Computed values

According to DFT (r2SCAN), AlScY2O6 (space group P2_1/c) (at 300 K) has an a-axis lattice thermal conductivity of a single 100 nm grain of 4.4 W m-1 K-1, a lattice thermal conductivity along the b axis within a single 100 nm grain of 4.1 W m-1 K-1 and a lattice thermal conductivity along the c axis within a single 100 nm grain of 4.4 W m-1 K-1.
According to vdW-DF-cx, AuRb2Br (space group Fm-3m) has a min. optical phonon freq. at Γ (imag. as negative) of 61.74 cm-1.
At the DFT (r2SCAN) level, Cu3Pd2Sr3 (space group Cmcm) shows a formation energy per atom of -0.30 eV per atom.
At the DFT-PBEsol level, F_{O} in PbMnTeO6 (space group P312) (2.78% F) (remark: not the ground state; doubtful: the moment doesn't fit the electron count, so bands are partly filled on this k-mesh) shows a net spin magnetisation per cell of 18.78 μB and a largest local magnetic moment (spin contribution) of 3.146 μB.
At the DFT (r2SCAN) level, Al5InAs3P3 (space group P3m1) (-1% biaxial strain in the (0001) plane) shows a V/N of 22.2 A^3/atom.
According to DFT (r2SCAN), TaZrGe2Sb2 (space group P4mm) has a zirconium 4d density of states at the Fermi energy per eV per zirconium atom of 0.52, a tantalum 5d density of states at the Fermi energy per eV per tantalum atom of 0.47, a germanium 4s density of states at the Fermi energy per eV per germanium atom of 0.013, a germanium 4p density of states at the Fermi energy per eV per germanium atom of 0.10, an antimony 5s density of states at the Fermi energy per eV per antimony atom of 0.012 and an antimony 5p density of states at the Fermi energy per eV per antimony atom of 0.15.
According to DFT (r2SCAN), Ir3ZrSc2 (space group Cmmm) has a resistivity–mean free path product along the worst axis of 31.6 ×10⁻¹⁶ Ω m².
According to a Pourbaix diagram (r2SCAN, with tabulated energies of ions and oxides), cubic TaC (pH: 7) has a thermodynamic driving force for aqueous decomposition at pH 7 and a potential of 0 V of 1.45 eV per atom, a mole fraction of constituent elements other than O and H leached or evolved as gas at 0 V, pH 7 of 50 % and a V(O-containing solid products)/V(parent) at pH 7, E = 0 V of 1.9.
At the HISS+SOC level, IrNaSe2 (space group R-3m) shows a calculated energy band gap of 2.31 eV.
At the r2SCAN+U and HSE06 level, V2Fe2O7 (space group C2/m) shows a static k value of 40.6.
According to DFT (r2SCAN), Au3Pd4Fe2 (space group C2/m) has an average Fe Bader charge of 0.79 e, an average Pd Bader charge of -0.18 e and an average Au Bader charge of -0.29 e.
At the DFT (r2SCAN) level, ordered RhSn0.5Ge0.5 (space group Pmmn) shows a Fermi-level DOS including spin-orbit effects of 0.29 per eV per atom.